DFT (r2SCAN) gives L12 CuPd₃ an avg. on-site spring constant k of Pd of 155 N/m and an avg. on-site spring constant k of Cu of 92 N/m.
HSE06+D3 predicts that MnPbBr₄ [P2/m] has a lattice constant a of 6.393 Å, a b of 4.090 Å, a lattice parameter c of 7.370 Å, a mass density of 5.017 g cm⁻³, a ⟨d_NN⟩ of 2.773 Å and an angle between the a and c axes of the conventional cell of 92.07 deg.
DFT (r2SCAN) gives CaMg5S6 [C2/m] an avg. on-site spring constant k of Ca of 118 N/m, an avg. on-site spring constant k of Mg of 72 N/m and an avg. on-site spring constant k of S of 107 N/m.
r2SCAN+rVV10 predicts that BiSn₂Te [I4₁/amd] has a Sn–Bi nearest-neighbor distance of 3.13 Å and a Sn–Te nearest-neighbor distance of 3.13 Å.
DFT (r2SCAN) predicts that Ga₄Au₂Sc₃ [C2/m] (remark: metallic, and in good metals electrons carry most of the heat) has a B/G ratio of 1.86, a longitudinal wave speed c_L of 4.61 km/s, a transverse speed of sound of 2.58 km/s, a Debye-averaged speed of sound of 2.87 km/s, a Debye temperature θ_D of 325 K and a minimum lattice thermal conductivity κ_min of 0.79 W/(m K).
DFT (r2SCAN) predicts that Al₃Zn₃Nb₂ [Pmmm] has a N(E_F) of 0.28 per eV per atom.
Measurements on unstrained SiC (8-layer polytype, P63mc) find a volume of 10.34 Å³/atom (diffraction). EDIP (force field) predicts that 8H-silicon carbide [P6₃mc] (-1.6% biaxial strain in the (11-20) plane) has a volume per atom of 10.1 Å^3/atom.
DFT (r2SCAN) predicts that BeZn₄O₅ [I4̄] has a volume per atom of 10.6 Å^3/atom.
DFT (r2SCAN) predicts that Ca4SeS3 [P2/c] has an electric field gradient V_zz at Se of 0.58 ×10²¹ V/m² and a (V_xx − V_yy)/V_zz at the Se site of 0.72.
r2SCAN+U gives VNaK₂F₆ [R3̄m] a magnetic moment per atom of 0.20 Bohr magnetons per atom.
DFT (r2SCAN) predicts that BaK₂Sb₂O₇ [I4/mmm] has an energy above the ground-state hull of 44 meV per atom, a crystal binding energy relative to isolated atoms of 4.37 eV per atom, a mass density of 5.38 g cm⁻³ and a ΔH_f (incl. SOC) of -1.967 eV per atom.
r2SCAN+rVV10 gives H₆OF₄ [P1̄] a F_vib including zero-point energy at 50 K of 185 meV per atom, a F_vib including zero-point energy at 100 K of 183 meV per atom, a F_vib including zero-point energy at 200 K of 174 meV per atom, a F_vib including zero-point energy at 298 K of 160 meV per atom, a F_vib including zero-point energy at 600 K of 94 meV per atom and a F_vib including zero-point energy at 1000 K of -34 meV per atom.